DFT results

Li$_2$ZnCl$_4$ (dilithium tetrachlorozincate) (I$\bar{4}$2m) by DD-r2SCANH with spin-orbit coupling -> theoretical band-gap energy 8.49 eV
N$_3$VW$_2$ (P$\bar{6}$m2) by AM05+SOC -> theoretical band-gap energy 0.00 eV
Cu$_2$GePbS$_4$ (P3$_1$21) by HSE -> theoretical band-gap energy 2.04 eV; vs observed: Cu2GePbS4 (P31): band gap 1.55 eV (powder, diffuse reflectance)
ThO2 (Fm-3m) by HSE -> theoretical band-gap energy 6.11 eV; vs observed: band gap 5.5 eV (approximate)
CuIrMo (P2/m) by r²SCAN -> theoretical band-gap energy 0.00 eV
GaAlAs2 (P3m1), +3.6% uniaxial strain along [0001] by GW (G0W0 from PBE) -> theoretical band-gap energy 1.32 eV
C (Fd-3m), +1% biaxial strain in the (001) plane by GGA-PBEsol -> theoretical band-gap energy 3.67 eV; vs observed: unstrained C (diamond, Fd-3m): band gap 5.4 eV (300 K)
Fe$_2$LaSi$_2$ (I4/mmm), (100) face, thickness t = 4.1 Å by GGA-PBE (remark: doubtful) -> theoretical band-gap energy 0.00 eV
CsCuF$_6$Sn (I$\bar{4}$m2) by HSE -> theoretical band-gap energy 2.85 eV
AlAsIn$_2$Sb$_2$ (P3m1), (11$\bar{2}$0) face, thickness t = 6.7 Å by GGA-PBEsol -> theoretical band-gap energy 0.29 eV
OSe$_3$Zn$_4$ (P$\bar{4}$3m) by HSE06@PBE -> theoretical band-gap energy 1.31 eV
ordered CsTe$_{0.5}$S$_{1.5}$ (P2$_1$/c) by HSE -> theoretical band-gap energy 3.29 eV
FeNiTe$_2$ (P$\bar{3}$m1), (11$\bar{2}$0) face, thickness t = 7.8 Å by PBE+rVV10L (remark: doubtful) -> theoretical band-gap energy 0.00 eV
BiCl$_2$LaO$_2$ (P4/nmm) by r2SCANh -> theoretical band-gap energy 3.81 eV
BaXeF8 (I-4) by G0W0 with spin-orbit coupling -> theoretical band-gap energy 6.46 eV
α-lithium metaaluminate (R$\bar{3}$m), -4.5% [0001] uniaxial strain, lateral dimensions fixed by HSE06@PBE -> theoretical band-gap energy 8.51 eV